At the PET-OMat-S (machine-learned potential) level, Os2PuSi2 (space group I4/mmm, No. 139) shows a V/N of 17.0 Å^3/atom.
In experiments on ScSi2 (P6/mmm), the volume is 15.02 Å³/atom (diffraction). According to DFT (r2SCAN), ScSi2 (space group I4_1/amd, No. 141) has a V/N of 16.9 Å^3/atom.
At the hybrid DFT (HSE06) level, Ga5Sb3Se3 (space group Pmm2, No. 25) shows a V/N of 28.4 Å^3/atom.
According to r²SCAN+rVV10, SrGeSe2 (space group Pmc2_1, No. 26) has a V/N of 25.9 Å^3/atom.
At the r²SCAN+U level, InTaVO6 (space group C2/c) shows a V/N of 11.5 Å^3/atom.
According to DFT (r2SCAN), GaV20Si4C7 (space group Cmm2, No. 35) has a V/N of 11.0 Å^3/atom.
In the lab, AuNaGe (Imm2) shows a volume of 20.09 Å³/atom (diffraction). According to DFT (r2SCAN), AuNaGe (space group Imm2, No. 44) has a V/N of 20.1 Å^3/atom.
When WS2 (R3m) at ambient pressure is measured, the volume is 17.74 Å³/atom (diffraction). At the r²SCAN+rVV10 level, 3R-WS2 (space group R3m, No. 160) (at 0.5 GPa) shows a V/N of 17.8 Å^3/atom.
At the r²SCAN+rVV10 level, Mg2AtBr3 (space group P-3m1, No. 164) shows a V/N of 29.7 Å^3/atom.
According to r²SCAN+rVV10, UIBrF (space group R3m, No. 160) has a V/N of 28.4 Å^3/atom.
At the DFT-PBEsol level, ordered Ge0.75Sn0.25 (space group P3m1, No. 156) shows a V/N of 25.6 Å^3/atom.
According to hybrid DFT (HSE06), ZnCoFe4O8 (space group F-43m) has a V/N of 10.7 Å^3/atom.
At the DFT (r2SCAN) level, Nb3Fe8Ni (space group R3m) shows a V/N of 13.1 Å^3/atom.
According to DFT (r2SCAN), Ir6La4O19 (space group I23, No. 197) has a V/N of 12.8 Å^3/atom.
Experiment gives TlH2PO4 (P-1) a volume of 13.03 Å³/atom (210 K, diffraction). At the DFT (r2SCAN) level, TlH2PO4 (space group P-1, No. 2) shows a V/N of 13.1 Å^3/atom.
At the DFT-PBEsol level, InCdZnNaS4 (space group P1, No. 1) (remark: doubtful: it relaxed to a cell whose proportions differ from the given one's by over 8%) shows a V/N of 23.7 Å^3/atom.
According to DFT (r2SCAN), Rh6ZrSc (space group P6_3/mmc, No. 194) has a V/N of 15.0 Å^3/atom.
According to DFT (r2SCAN), Pt5Pd5Mg2 (space group C2/m, No. 12) has a V/N of 15.1 Å^3/atom.
According to DFT (r2SCAN), MgSrBa2 (space group P4mm, No. 99) has a V/N of 52.4 Å^3/atom.
At the DFT (r2SCAN) level, La2SiN3 (space group Cmce, No. 64) shows a V/N of 15.0 Å^3/atom.
According to r²SCAN+D4, Zn2Si (space group Fm-3m, No. 225) has a V/N of 16.4 Å^3/atom.
In experiments on InF3 (R-3c), the volume is 15.19 Å³/atom (diffraction). At the DFT (r2SCAN) level, InF3 (space group R-3c, No. 167) shows a V/N of 14.8 Å^3/atom.
At the DFT (r2SCAN) level, ordered Sr0.5Ca0.5N2 (space group C2, No. 5) (+2% uniaxial strain along [010]) shows a V/N of 14.1 Å^3/atom.
According to DFT (r2SCAN), UScBa2O6 (space group Fm-3m, No. 225) has a V/N of 15.4 Å^3/atom.